Calculated properties

CaLuYO<sub>4</sub> in #62; an estimate of Ce³⁺'s light (PBEsol ΔSCF and a learned potential's force constants); Ce(III) luminescence Stokes shift (est.) 0.23 eV; predicted full width at half maximum of each of the two Ce³⁺ emission sub-bands at 300 K 208 meV
ScHfGa<sub>2</sub> in #38; r2SCAN meta-GGA; volume 19.1 Å³ per atom
Na<sub>2</sub>Be<sub>2</sub>AsP in #74; GGA-PBEsol; polycrystalline longitudinal sound velocity 5.761 km/s; polycrystalline shear wave velocity 3.477 km/s; elastic Debye temperature θ<sub>D</sub> 451.3 K
YInWO<sub>6</sub> in #102, holes; r2SCAN+SOC; maximum power factor per unit relaxation time (PF/τ) at 300 K 6.1 ×10¹⁰ W/(m K² s); maximum power factor per unit relaxation time (PF/τ) at 600 K 14 ×10¹⁰ W/(m K² s); maximum power factor per unit relaxation time (PF/τ) at 900 K 21 ×10¹⁰ W/(m K² s)
La<sub>x</sub>Y<sub>1−x</sub>NbO<sub>4</sub> (x = 0.5) in #15, random substitutional alloy; HSE06 hybrid DFT; calculated band gap including spin-orbit coupling 5.28 eV; calculated minimum vertical gap between the valence and conduction bands 5.37 eV; calculated band gap bowing parameter 0.12 eV
Cd2Si2AsP3 in C2, P vacancy, site 4c at 0.25 0.24 0.3; r2SCAN with HSE06 band edges (remark: further charges may be stable); ZPL (h⁺ capture at q = -1) 0.98 eV; relaxation energy for hole capture in charge state -1 0.16 eV; mean phonon energy ħω for hole capture at q = -1 32 meV; lower-bound estimate of the Huang–Rhys parameter S for hole trapping in charge state -1 4.9; classical barrier for nonradiative hole capture in charge state -1 1.08 eV; free-to-bound emission peak (radiative hole capture, initial q = -1) 0.82 eV
C<sub>8</sub>H<sub>5</sub>N<sub>4</sub>NaO<sub>4</sub> in #2; r2SCAN+rVV10; hole eff. mass (16° from a) 8.1 m0; hole effective mass along a direction 8° from [101] 40 m0
Ti2VPd3Ge3 in Amm2; r2SCAN+SOC (remark: not the ground state; doubtful); electronic density of states near the Fermi level (within about 0.2 eV) 0.667 states/eV per atom